DFT-PBE predicts that Cu2InAlO4 in C2/m has a lattice constant a of 11.65 Å, a b of 3.097 Å, a cell parameter along the c axis of 5.490 Å, a density of 5.640 g/cm3, a mean nearest-neighbour distance of 1.912 Å and an angle β between the conventional lattice vectors a and c of 98.23 °.
DFT-PBEsol gives CaRu2As2 in I4/mmm a lattice constant a of 4.165 Å, a cell parameter along the c axis of 10.21 Å, a density of 7.348 g/cm3 and a mean nearest-neighbour distance of 2.574 Å.
DFT-PBEsol gives ZnSiN2 in R3m (-4.5% biaxial strain in the (0001) plane) a lattice constant a of 2.918 Å, a cell parameter along the c axis of 15.86 Å, a density of 5.176 g/cm3, a mean nearest-neighbour distance of 1.750 Å, a shortest N nearest-neighbour distance of 1.635 Å and a longest N–neighbour distance in the first coordination sphere of 2.062 Å.
In experiments on NaCl (halite, Fm-3m) at ambient pressure, the density is 2.17 g/cm³ (298 K). In experiments on NaCl (rocksalt (B1), Fm-3m) at ambient pressure, a = 5.6 Å (possibly corrected for zero-point motion). DFT-PBEsol gives B1 common salt (external pressure of 4 GPa) a lattice constant a of 5.384 Å, a density of 2.487 g/cm3, a mean nearest-neighbour distance of 2.692 Å, a shortest Cl nearest-neighbour distance of 2.692 Å, a longest Cl–neighbour distance in the first coordination sphere of 2.692 Å and a change in cell volume of -10.85 %.
In experiments on unstrained GeO2 (P42/mnm), a = 4.395, c = 2.86 Å (X-ray diffraction). In experiments on unstrained GeO2 (rutile, P42/mnm), the density is 6.2777 g/cm³ (298 K, X-ray density). DFT-PBEsol gives tetragonal germanium oxide (biaxially strained by +1.5% in the (001) plane) a lattice constant a of 4.497 Å, a cell parameter along the c axis of 2.860 Å, a density of 6.008 g/cm3, a mean nearest-neighbour distance of 1.882 Å, a shortest O nearest-neighbour distance of 1.882 Å and a longest O–neighbour distance in the first coordination sphere of 1.956 Å.
Experimentally, NbC (Fm-3m) has a = 4.46 Å (fcc) and a density of 7.85 g/cm³ (NaCl type, X-ray density). DFT-PBEsol gives B1 niobium(IV) carbide a lattice constant a of 4.448 Å, a density of 7.916 g/cm3, a mean nearest-neighbour distance of 2.224 Å and a mean interatomic distance between niobium and its 6 nearest neighbouring atoms of 2.224 Å.
In experiments on AgCl (Fm-3m), a = 5.549 Å (chlorargyrite, rock salt, 299 K, X-ray diffraction) and the density is 5.56 g/cm³ (face centered cubic). DFT-PBEsol gives B1 silver monochloride a lattice constant a of 5.446 Å, a density of 5.893 g/cm3, a mean nearest-neighbour distance of 2.723 Å and a mean interatomic distance between silver and its 6 nearest neighbouring atoms of 2.723 Å.
In experiments on CaCl2 (Pnnm), a = 6.261, b = 6.429, c = 4.167 Å (298 K, X-ray powder diffraction, on the paper's own axes) and the density is 2.15 g/cm³ (hydrophilite). DFT-PBEsol predicts that hydrophilite (calcium dichloride) has a lattice constant a of 6.201 Å, a b of 6.418 Å, a cell parameter along the c axis of 4.129 Å, a density of 2.243 g/cm3 and a mean nearest-neighbour distance of 2.720 Å.
DFT-PBE predicts that Pd at the Ni position (Pd(Ni)) in PtNiSi₂ (platinum nickel silicide) in Pmc2₁ (1 out of 8) has a lattice constant a of 3.500 Å, a b of 5.882 Å, a cell parameter along the c axis of 5.426 Å, a mean dopant–neighbour distance over the 10 closest atoms of 2.621 Å and a change in average atomic volume of 1.406 %.
DFT (r2SCAN) gives SnGe₄Si in I4̄m2 a lattice constant a of 4.084 Å, a cell parameter along the c axis of 17.40 Å, a density of 5.006 g/cm3 and a mean nearest-neighbour distance of 2.480 Å.
DFT-PBEsol predicts that Ir substituting for Fe in FeAs2 in Pnnm (1 in 8) has a lattice constant a of 5.259 Å, a b of 5.939 Å, a cell parameter along the c axis of 2.880 Å, a mean dopant–neighbour distance over the 6 closest atoms of 2.448 Å and a change in average atomic volume of 2.241 %.
In the lab, CaF2 (CaF2 type, Fm-3m) at ambient pressure shows a density of 3.18 g/cm³. In the lab, CaF2 (Fm-3m) at ambient pressure shows a = 5.45 Å. DFT-PBEsol predicts that fluorite calcium difluoride (external pressure of 4 GPa) has a lattice constant a of 5.343 Å, a density of 3.399 g/cm3, a mean nearest-neighbour distance of 2.314 Å, a shortest Ca nearest-neighbour distance of 2.314 Å, a longest Ca–neighbour distance in the first coordination sphere of 2.314 Å and a change in cell volume of -4.098 %.